{"compound": "Ag4O3", "space_group": "C2/c", "method": "DFT-HSE06", "sizes of the largest moments within atomic spheres (Ag) [μB]": 0.37, "sizes of the largest moments within atomic spheres (O) [μB]": 0.34}
{"compound": "K2FeO3", "space_group": "#15", "method": "r²SCAN+U", "formation energy [eV/atom]": -1.61}
{"compound": "YNi2ScO7", "space_group": "Imma", "system": "temperature: 300", "method": "DFT-HSE06", "lattice thermal conductivity along c at 300 K by the Boltzmann equation in HSE06 [W/(m K)]": 2.63}
{"compound": "CuAl2Se3I", "space_group": "#8", "method": "r²SCAN+rVV10", "formation energy [eV/atom]": -0.78}
{"compound": "Ba2TaRuO6", "space_group": "#123", "system": "P substituting for O (next to 2 Ta), 1 in 24", "method": "DFT (LDA)", "density of states within about 0.4 eV of the Fermi level [states/eV per atom]": 0.388, "spin polarisation near the Fermi level [%]": -7.37, "net spin moment of the cell [μB]": 1.636, "largest spin moment on one atom [μB]": 0.289}
{"compound": "Mg3Rh4Sn4", "space_group": "#71", "method": "DFT-r2SCAN", "plasma frequency [eV]": 3.57, "rms Fermi velocity [×10⁵ m/s]": 4.27, "resistivity times mean free path [×10⁻¹⁶ Ω m²]": 18.3, "lowest plasma frequency [eV]": 3.21, "highest plasma frequency [eV]": 3.90, "resistivity times mean free path along best axis [×10⁻¹⁶ Ω m²]": 17.9}
{"compound": "BaInCrF6", "space_group": "#156", "method": "r²SCAN+U", "mean Bader charge (Ba) [e]": 1.76, "mean Bader charge (In) [e]": 0.95, "mean Bader charge (Cr) [e]": 2.03, "mean Bader charge (F) [e]": -0.79}
{"compound": "YRhAu2", "space_group": "#119", "system": "neutral Rh-on-Au antisite defect (site 2 of 2), 32-atom cell, from the pure elements", "method": "r²SCAN+D3(BJ)", "remark": "doubtful: it includes the strain energy of another functional's geometry", "formation energy [eV]": 0.86}
{"compound": "AgCuHgGeSe4", "space_group": "#82", "method": "DFT-r2SCAN", "lattice constant a [Å]": 5.920, "lattice constant c [Å]": 11.33, "density [g/cm³]": 6.362, "mean distance to the nearest neighbour [Å]": 2.466}
{"compound": "La3ZnAlS7", "space_group": "P63", "system": "(10-10) surface, ending in half a plane of Zn over S", "method": "DFT-r2SCAN", "surface energy [J/m2]": 0.63}
{"compound": "CaCrF4", "space_group": "#140", "method": "r²SCAN+U", "magnetic moment [μB/atom]": 0.67}
{"compound": "MoPdTe4", "space_group": "P21/c", "method": "DFT-HSE06", "calculated band gap [eV]": 0.00}
{"compound": "GaTi4Se8", "space_group": "#166", "method": "DFT-r2SCAN", "electrons per atom (filled shells, Ga 4s)": 1.6, "band centre from the Fermi level (filled shells, Ga 4s) [eV]": -4.73, "electrons per atom (filled shells, Ga 4p)": 1.3, "electrons per atom (filled shells, Ti 3d)": 2.7, "band centre from the Fermi level (filled shells, Ti 3d) [eV]": -3.01, "electrons per atom (filled shells, Se 4p)": 4.5}
{"compound": "PtIrO4", "space_group": "#109", "method": "DFT-r2SCAN", "magnetic moment [μB/atom]": 0.00}
{"compound": "Zr5Si3Sb", "space_group": "#193", "method": "DFT-r2SCAN", "states at Fermi level with spin-orbit coupling [per eV per atom]": 0.34}
{"compound": "Ta6Fe5Ni", "space_group": "#71", "method": "DFT-r2SCAN", "mean Bader charge (Ta) [e]": 0.84, "mean Bader charge (Fe) [e]": -0.82, "mean Bader charge (Ni) [e]": -0.97}
{"compound": "HfCoZnAl", "space_group": "F-43m", "method": "DFT-r2SCAN", "reflectance (450 nm) [%]": 47, "reflectance (550 nm) [%]": 50, "reflectance (633 nm) [%]": 49, "reflectance (650 nm) [%]": 49}
{"compound": "TiOCl", "space_group": "#59", "method": "vdW-DF-cx", "volume [Å³/atom]": 16.3, "expt.": "volume = 17.14 Å³/atom (diffraction)"}
{"compound": "La6CoNiSn2", "space_group": "#139", "method": "DFT-r2SCAN", "field gradient Vzz (Co) [×10²¹ V/m²]": -13.0, "field gradient's asymmetry (Co)": 0.00, "quadrupole coupling size (Co) [MHz]": 132, "highest NQR line (Co) [MHz]": 28.2, "field gradient Vzz (Ni) [×10²¹ V/m²]": 11.2, "field gradient's asymmetry (Ni)": 0.00}
{"compound": "Ta2NbP", "space_group": "#63", "method": "DFT-r2SCAN", "unscreened plasma energy of free electrons [eV]": 3.93, "least unscreened plasma energy over polarisations [eV]": 3.87, "lowest plasmon [eV]": 21.50, "sunlight absorbed by an opaque piece [%]": 41, "daylight through a 10 nm film [%]": 20, "width of hyperbolic range [eV]": 0.00}
{"compound": "Hf4Nb4Mo", "space_group": "#139", "method": "DFT-PBEsol", "volume [Å³/atom]": 18.9}
{"compound": "La3SiN4F", "space_group": "#62", "system": "electron carriers", "method": "HSE06+SOC", "Seebeck coefficient at 300 K (doping 1e+18 per cm³) [μV/K]": -505, "Seebeck coefficient at 300 K (doping 1e+19 per cm³) [μV/K]": -309, "Seebeck coefficient at 300 K (doping 1e+20 per cm³) [μV/K]": -135, "Seebeck coefficient at 300 K (doping 1e+21 per cm³) [μV/K]": -31}
{"compound": "Sr4Hf3SnO12", "space_group": "#2", "system": "(010) surface plane, terminated by 2 O, with Sr2HfSnO2 beneath, from the bulk band edges", "method": "DFT-r2SCAN", "surface electron affinity [eV]": 1.79}
{"compound": "KIn3S5", "space_group": "#12", "method": "DFT-r2SCAN", "electron mass (along b) [m_e]": 0.21, "electron mass (at 6° from c) [m_e]": 0.24, "electron mass (at 6° from the normal to the bc plane) [m_e]": 0.34}
{"compound": "Y5Si2Bi2", "space_group": "#64", "method": "r²SCAN+rVV10", "bulk modulus [GPa]": 63}
{"compound": "Dion–Jacobson layered perovskite CsBa2Ta3O10", "system": "N substituting for O, site 2e at 0 0.5 0.5", "method": "DFT-HSE06", "remark": "further charges may be stable", "transition level above valence band (0/-1) [eV]": 1.40, "transition level below conduction band (0/-1) [eV]": 1.98}
{"compound": "ZrPd2Au6", "space_group": "#12", "method": "DFT-r2SCAN", "interband ε2 (0.5 eV)": 70, "interband ε2 (0.75 eV)": 43, "interband ε2 (1 eV)": 33, "interband ε2 (1.25 eV)": 27, "interband ε2 (1.5 eV)": 26, "interband ε2 (2 eV)": 21}
{"compound": "YNi3Cu2", "space_group": "#191", "method": "DFT-r2SCAN", "permittivity at 633 nm (ε1)": -10, "permittivity at 633 nm (ε2)": 19}
{"compound": "Ag2Au4Zn5", "space_group": "#10", "method": "DFT-r2SCAN", "plasma frequency [eV]": 6.16, "rms Fermi velocity [×10⁵ m/s]": 10.0, "resistivity times mean free path [×10⁻¹⁶ Ω m²]": 14.0, "lowest plasma frequency [eV]": 5.29, "highest plasma frequency [eV]": 6.61, "resistivity times mean free path along best axis [×10⁻¹⁶ Ω m²]": 11.5}
{"compound": "SrMg2O3", "space_group": "#71", "system": "at 600 K", "method": "DFT-r2SCAN", "lattice thermal conductivity within one 100 nm grain (a) [W/(m K)]": 4.6, "lattice thermal conductivity within one 100 nm grain (b) [W/(m K)]": 5.1, "lattice thermal conductivity within one 100 nm grain (c) [W/(m K)]": 3.3}
{"compound": "Y2Rh3Cu", "space_group": "R-3m", "method": "DFT (LDA)", "volume [Å³/atom]": 16.4}
{"compound": "Ra3Bi2FeO9", "space_group": "#164", "method": "DFT-HSE06", "sizes of the largest moments within atomic spheres (Fe) [μB]": 3.98}